Calculated properties

crystal	symmetry	case	functional	remark	result	observed
Y5Si2Sb	I4/mcm	-	r2SCAN	-	cell volume per atom 25.8 A^3/atom	-
trigonal GeO2(10-11) on a rock-salt TmN(100) substrate	-	-	r2SCAN+rVV10	-	d_min (film–substrate) 1.91 Å	-
GaAl2B2As5	R3m	-	PET-OMat-S+D3(BJ) (machine-learned potential)	-	min. optical phonon freq. at Γ (imag. as negative) 48.44 cm⁻¹	-
tantalum dioxide	P2_1/c	-	r2SCAN	-	cell volume per atom 11.7 A^3/atom	TaO2 (I41/a): volume 11.31 Å³/atom (diffraction)
calcium palladium carbide (CaPd5C3)	P-1	-	r2SCAN	-	cell volume per atom 13.9 A^3/atom	-
glassy Hf0.35Lu0.34Zr0.31O1.83	-	-	r2SCAN+rVV10	a learned potential made the glass	mass density (ρ) 8.16 g/cm³	-
strontium tin telluride (Sr4SnTe5)	I4/mmm	-	HSE06+SOC	-	intrinsic a-axis conductivity normalised by the relaxation time τ at 600 K 0.00043 ×10¹⁸ per Ω m s; intrinsic a-axis conductivity normalised by the relaxation time τ at 900 K 0.021 ×10¹⁸ per Ω m s	-
cesium lithium neptunium sulfide (Cs2Li2NpS4)	C2/m	-	r2SCAN+rVV10	-	Cs-site Vzz -7.91 ×10²¹ V/m²; (Vxx − Vyy)/Vzz at the Cs site 0.05; absolute value of the nuclear quadrupole coupling constant of cesium 0.656 MHz; Cs NQR frequency ν_NQR (highest line) 0.141 MHz; Li-site Vzz -0.056 ×10²¹ V/m²; (Vxx − Vyy)/Vzz at the Li site 0.94	-
nickel beryllium silicide (Ni2BeSi2)	P-3m1	(10-10) slab, spin-restricted	r2SCAN	-	surface energy 1.78 J m-2	-
lithium titanium vanadium oxide (Li3Ti2V2O8)	C2/m	-	r2SCAN+U	-	electron effective mass along the b axis 0.91 m_e; conduction-band effective mass at 12° from the normal to the (001) plane 2.0 m_e; electron effective mass at 12° from the a axis 4.8 m_e	-
AgHg2BSe4	I-4	(001)-plane biaxial strain: -1.6%	r2SCAN	without LO-TO splitting	highest phonon wavenumber at q = 0 (without LO–TO splitting) 541 cm⁻¹	-
Ru3IrNiAl5	P4mm	-	r2SCAN	-	cell volume per atom 13.0 A^3/atom	-